| Compound | Space group | Case | Method | Remark | Result | lab value |
|---|---|---|---|---|---|---|
| BaPd2BiAs | P2_1/m | - | r2SCAN | - | real dielectric function ε1(633 nm) -4.7; imaginary dielectric function ε2(633 nm) 9.0 | - |
| Ta2NiSe4S2 | C2/m | - | r²SCAN+rVV10 | - | magnitude of the Ta quadrupole coupling constant 788 MHz; highest Ta NQR frequency 151 MHz; zz component of the S electric-field-gradient tensor in its principal axis system 4.90 ×10²¹ V/m²; S-site field-gradient asymmetry parameter 0.49; magnitude of the S quadrupole coupling constant 8.23 MHz; highest S NQR frequency 4.28 MHz | - |
| NbV3O10 | P-4m2 | - | r²SCAN+rVV10 | - | self-trapped electron level depth 0.84 eV; self-trapping energy EST for electrons 0.23 eV; small electron polaron binding energy on a metal or metalloid site 0.23 eV | - |
| tetragonal ThOTe(001)/hexagonal MoSe2(0001) heterojunction | - | - | r²SCAN+rVV10 with HSE06 band edges | - | ΔEv (film relative to the substrate) -0.127 eV; ΔEc (film relative to the substrate) -0.987 eV | - |
| (101)-oriented TiRu5Si4 surface | P4/mmm | 8.6 Å thick film | HISS | - | work function 4.1 eV | - |
| amorphous Al75La18Hf7 oxide | - | - | r²SCAN+rVV10 | a learned potential made the glass; this method failed its lab check; its conductivities tend to be low | AF thermal conductivity at 100 K 0.408 W/(m·K); AF thermal conductivity at 150 K 0.625 W/(m·K); AF thermal conductivity at 200 K 0.795 W/(m·K); AF thermal conductivity at 250 K 0.922 W/(m·K); AF thermal conductivity at 400 K 1.14 W/(m·K); AF thermal conductivity at 500 K 1.21 W/(m·K) | - |
| In4Bi | P-3m1 | -1.6% uniaxial strain along [1-100] | r2SCAN | - | lowest optical phonon frequency at Γ (imaginary shown as negative) 14.67 cm⁻¹ | - |
| MnPd2Ag | P4/mmm | - | r²SCAN + spin-orbit coupling | - | m_orb(Pd) for M ∥ c 0.009 Bohr magnetons; m_orb(Ag) for M ∥ c 0.004 Bohr magnetons; orbital moment μL of Pd for spins parallel to the a axis 0.007 Bohr magnetons; orbital moment μL of Ag for spins parallel to the a axis 0.004 Bohr magnetons | - |
| Sc3Ir4Ga | Pmmm | - | r2SCAN | - | mean Sc Bader volume 9.2 Å³; mean Ir Bader volume 21.9 Å³; mean Ga Bader volume 11.4 Å³ | - |
| Ti5Te4 | I4/m | under biaxial strain of -0.8% in the (100) plane | r2SCAN | - | volume 22 A^3/atom | unstrained Ti5Te4 (I4/m): volume 21.65 Å³/atom (diffraction) |
| BaPdCr2O8 | P-3 | Pd 3d5/2 core level | HSE06 | - | BE relative to the VBM 334.24 eV | - |
| RuPdPt2 | P4/mmm | - | r2SCAN | - | elastic constant C11 410 GPa; elastic constant C12 172 GPa; elastic constant C13 205 GPa; elastic constant C33 342 GPa; elastic constant C44 116 GPa; elastic constant C66 100 GPa | - |